ZrNb₂WP₄ (space group No. 25) | HISS | calculated VBM–CBM gap 0.00 eV
Sc₃SbTe₂ (space group No. 71) | r²SCAN+rVV10 | calculated VBM–CBM gap 0.00 eV
HfIrAuIn (space group No. 216), with the lattice vectors of HfIrCuIn | HSE12s+SOC | calculated VBM–CBM gap 0.00 eV
UCo (space group No. 199) | HSE06 | calculated VBM–CBM gap 0.16 eV
Sc₂NS (space group No. 166) | HSE06 | calculated VBM–CBM gap 0.00 eV
Rb2Cu2Cl5 (space group Ima2) | HSE06 | calculated VBM–CBM gap 0.00 eV
SrIrO₃ (space group No. 63) | HSE06 | calculated VBM–CBM gap 0.76 eV; vs observed: SrIrO3 (Pnma): band gap 0 eV (a metal, no gap)
CdZnTe₂ (space group No. 160) | HSE06 | calculated VBM–CBM gap 1.65 eV
Zr₂Ta₂C₃ (space group No. 166), spin polarization neglected | r2SCAN | calculated VBM–CBM gap 0.00 eV
C₆H₂Br₂N₂O (space group No. 19), 2 GPa | OFR2 | calculated VBM–CBM gap 1.92 eV
Ba₂SrOsO₆ (space group No. 87) | r2SCAN | calculated VBM–CBM gap 0.00 eV
In₆Al₂P₅As₃ (space group No. 8) | r²SCANh | calculated VBM–CBM gap 1.58 eV
Cu₂NiSiS₄ (space group No. 121) | LDA (remark: not the ground state) | calculated VBM–CBM gap 0.00 eV
Ba₂CoSbO₆ (space group No. 139) | GW (G0W0 from r²SCAN) | calculated VBM–CBM gap 1.95 eV
AgSbTe₂ (space group No. 65) | WC | calculated VBM–CBM gap 0.00 eV; vs observed: AgSbTe2 (Fm-3m): band gap 0.01 eV (very narrow gap, indirect)
K₆TcF₁₂ (space group No. 2) | HSE06 | calculated VBM–CBM gap 1.49 eV